First-principles data

[HSE06+D3] CaSnO3 (Pnma): polycrystalline shear modulus G = 93.8 GPa, orientation-averaged Young's modulus = 239 GPa, aggregate Poisson's ratio = 0.274, elastic constant C11 = 322 GPa, elastic constant C12 = 109 GPa, elastic constant C13 = 130 GPa [experiment: shear modulus = 89.3 GPa (powder, ultrasonic interferometry)]
[optB88-vdW] A15 Cr3Si: polycrystalline shear modulus G = 148 GPa, orientation-averaged Young's modulus = 369 GPa, aggregate Poisson's ratio = 0.250, elastic constant C11 = 472 GPa, elastic constant C12 = 133 GPa, elastic constant C13 = 133 GPa [experiment: shear modulus = 137 GPa, Young's modulus = 351 GPa, Poisson's ratio = 0.286, C11 = 415.5 GPa (single crystal, ultrasonic wave speeds), C12 = 98.7 GPa]
[vdW-DF2] eitelite Na2Mg(CO3)2: polycrystalline shear modulus G = 37.4 GPa, orientation-averaged Young's modulus = 95.1 GPa, aggregate Poisson's ratio = 0.271, elastic constant C11 = 171 GPa, elastic constant C12 = 44.9 GPa, elastic constant C13 = 28.8 GPa
[GGA-PBEsol] ZrW2O8 (P213): polycrystalline shear modulus G = 30.4 GPa, orientation-averaged Young's modulus = 82.7 GPa, aggregate Poisson's ratio = 0.359, elastic constant C11 = 150 GPa, elastic constant C12 = 71.7 GPa, elastic constant C13 = 71.7 GPa [experiment: C11 = 128.4 GPa (alpha, cubic, 300 K, resonant ultrasound), C12 = 75.5 GPa (0 K, resonant ultrasound)]
[vdW-DF2] rock-salt SrTe (Fm-3m): polycrystalline shear modulus G = 20.2 GPa, orientation-averaged Young's modulus = 49.9 GPa, aggregate Poisson's ratio = 0.233, elastic constant C11 = 71.6 GPa, elastic constant C12 = 10.9 GPa, elastic constant C13 = 10.9 GPa
[SCAN] CrAs (Pnma): polycrystalline shear modulus G = 71.2 GPa, orientation-averaged Young's modulus = 175 GPa, aggregate Poisson's ratio = 0.228, elastic constant C11 = 192 GPa, elastic constant C12 = 73.4 GPa, elastic constant C13 = 72.5 GPa
[AM05] rock-salt HfN: polycrystalline shear modulus G = 167 GPa, orientation-averaged Young's modulus = 421 GPa, aggregate Poisson's ratio = 0.261, elastic constant C11 = 648 GPa, elastic constant C12 = 116 GPa, elastic constant C13 = 116 GPa [experiment: shear modulus = 202 GPa (cubic), Young's modulus = 498 GPa (rock salt, orientation average from single-crystal elastic constants), Poisson's ratio = 0.25 (cubic), C11 = 679 GPa (295 K, neutron scattering), C12 = 119 GPa (295 K, neutron scattering)]
[rev-vdW-DF2] δ-MoN (P6_3mc): polycrystalline shear modulus G = 218 GPa, orientation-averaged Young's modulus = 542 GPa, aggregate Poisson's ratio = 0.241, elastic constant C11 = 554 GPa, elastic constant C12 = 197 GPa, elastic constant C13 = 231 GPa [experiment: shear modulus = 190 GPa (ultrasonic sound velocities)]
[PBE+D3] Ni: polycrystalline shear modulus G = 107 GPa, orientation-averaged Young's modulus = 276 GPa, aggregate Poisson's ratio = 0.290, elastic constant C11 = 307 GPa, elastic constant C12 = 175 GPa, elastic constant C13 = 175 GPa [experiment: shear modulus = 78 GPa (approximate value), Young's modulus = 210 GPa (fcc), Poisson's ratio = 0.31 (fcc), C11 = 245 GPa (fcc), C12 = 150 GPa (rounded values)]
[r²SCAN] wulfenite (PbMoO4) (I4_1/a): polycrystalline shear modulus G = 26.2 GPa, orientation-averaged Young's modulus = 70.5 GPa, aggregate Poisson's ratio = 0.344, elastic constant C11 = 113 GPa, elastic constant C12 = 70.9 GPa, elastic constant C13 = 54.5 GPa [experiment: shear modulus = 25.05 GPa (298 K, Hill average from single-crystal elastic constants, ultrasonic pulse), Young's modulus = 66 GPa, Poisson's ratio = 0.35, C11 = 109.2 GPa (single crystal), C12 = 68 GPa (ultrasound velocities), C13 = 50.7 GPa (experiment of Gabrielyan 1975)]
[optB88-vdW] Cs2AgBiCl6 double perovskite (Fm-3m): polycrystalline shear modulus G = 10.5 GPa, orientation-averaged Young's modulus = 28.1 GPa, aggregate Poisson's ratio = 0.341, elastic constant C11 = 49.1 GPa, elastic constant C12 = 19.7 GPa, elastic constant C13 = 19.7 GPa [experiment: C11 = 42.8 GPa (single crystal, 293 K, Brillouin light scattering), C12 = 21.2 GPa (single crystal, 293 K, Brillouin light scattering)]
[r²SCAN] skutterudite RhAs3: polycrystalline shear modulus G = 83.5 GPa, orientation-averaged Young's modulus = 206 GPa, aggregate Poisson's ratio = 0.232, elastic constant C11 = 248 GPa, elastic constant C12 = 67.8 GPa, elastic constant C13 = 67.8 GPa